{"compound": "ordered Ga0.2Al0.8P0.4Sb0.1As0.5", "space_group": "C2, no. 5", "method": "HSE06", "computed Eg [eV]": 1.9}
{"compound": "Cu2ScInO4", "space_group": "P-3m1, no. 164", "system": "In antisite on the Sc site, at the defect's most favorable μ limit", "method": "r2SCAN with HSE06 band edges", "ΔHf (EF = E_VBM + Eg/2) [eV]": 0.28}
{"compound": "ordered Cs0.5K0.5CdAs", "space_group": "P4mm, no. 99", "method": "r2SCAN+rVV10", "4s-projected electron count per As site in the occupied bands": 1.8, "band center ε_4s − E_VBM of occupied As states [eV]": -10.23, "4p-projected electron count per As site in the occupied bands": 4.7, "band center ε_4p − E_VBM of occupied As states [eV]": -1.93}
{"compound": "ScZnIn", "space_group": "Imm2, no. 44", "method": "r2SCAN", "average Bader charge of Sc [e]": 1.43, "average Bader charge of Zn [e]": -0.58, "average Bader charge of In [e]": -0.85}
{"compound": "Fe2Ni3Ag", "space_group": "P4/mmm, no. 123", "method": "vdW-DF-cx", "remark": "doubtful: it includes the strain energy of another functional's geometry", "formation energy [eV atom⁻¹]": 0.1}
{"compound": "La2Ni4InP3", "space_group": "P-4m2", "method": "r2SCAN", "La 5d partial density of states at the Fermi level per eV per La atom": 0.42, "La 4f partial density of states at the Fermi level per eV per La atom": 0.084, "Ni 3d partial density of states at the Fermi level per eV per Ni atom": 0.53, "In 5s partial density of states at the Fermi level per eV per In atom": 0.085, "In 5p partial density of states at the Fermi level per eV per In atom": 0.28, "P 3p partial density of states at the Fermi level per eV per P atom": 0.29}
{"compound": "CoAu3Zn4", "space_group": "P4/mmm, no. 123", "method": "r2SCAN", "elastic tensor component C11 [GPa]": 150, "elastic tensor component C12 [GPa]": 128, "elastic tensor component C13 [GPa]": 126, "elastic tensor component C33 [GPa]": 157, "elastic tensor component C44 [GPa]": 61.2, "elastic tensor component C66 [GPa]": 67.5}
{"compound": "BaMg2Bi2", "space_group": "P-3m1", "system": "Ba on Mg's site, in the growth that favours it most", "method": "r2SCAN+rVV10 with HSE06 band edges", "defect formation energy at the valence band maximum (q = 0) [eV]": 1.50}
{"compound": "Ta2Mo", "space_group": "P4/nmm", "method": "r2SCAN", "a-axis lattice constant [Å]": 3.231, "c [Å]": 9.889}
{"compound": "Fm-3m MgS(100)/Cmc21 BaZnF4(110)", "method": "r2SCAN+rVV10", "work of separation [J/m2]": 1.05, "shortest interfacial contact distance [Å]": 1.95, "interface dipole (ID) [eV]": 0.609}
{"compound": "Rb2Pt3S4", "space_group": "Fmmm, no. 69", "system": "-3% equibiaxial strain in (001)", "method": "PBEsol", "a-axis lattice constant [Å]": 6.190, "unit-cell parameter b [Å]": 10.52, "c [Å]": 13.27, "calculated density [g/cm3]": 6.799, "average nearest-neighbor distance [Å]": 2.599, "shortest bond length from Rb to its first coordination sphere [Å]": 3.528, "lab value": "Rb2Pt3S4 (Fmmm): a = 6.39, b = 10.84, c = 13.3 Å (diffraction, on the paper's own axes)"}
{"compound": "CaFeSi2O6", "space_group": "C2/c, no. 15", "method": "BEEF-vdW", "elastic stiffness coefficient c33 [GPa]": 219, "elastic stiffness coefficient c44 [GPa]": 41.9, "elastic stiffness coefficient c66 [GPa]": 43.0}
{"compound": "GaAs0.5Sb0.5/CdS on InP(110)", "method": "HSE06 + SOC", "remark": "this method failed a lab check: barrier for electrons", "band offset CBM(second layer) − CBM(first layer) [eV]": -0.438}
{"compound": "Hf2PdN", "space_group": "Cmcm, no. 63", "method": "PBEsol", "bulk modulus K [GPa]": 202}
{"compound": "Ca2NiZn2", "space_group": "Ibam", "method": "r2SCAN", "3d-projected electron count per Ni site in the occupied bands": 9.1, "centre of gravity of the occupied Ni 3d states with respect to the Fermi energy [eV]": -1.82, "3d-projected electron count per Zn site in the occupied bands": 10, "centre of gravity of the occupied Zn 3d states with respect to the Fermi energy [eV]": -7.32}
{"compound": "Ca3Ag2Ge4", "space_group": "C2/m, no. 12", "method": "r2SCAN", "4d-projected electron count per Ag site in the occupied bands": 9.8, "centre of gravity of the occupied Ag 4d states with respect to the Fermi energy [eV]": -5.36, "4s-projected electron count per Ge site in the occupied bands": 1.6, "centre of gravity of the occupied Ge 4s states with respect to the Fermi energy [eV]": -8.68, "4p-projected electron count per Ge site in the occupied bands": 3.5, "centre of gravity of the occupied Ge 4p states with respect to the Fermi energy [eV]": -2.65}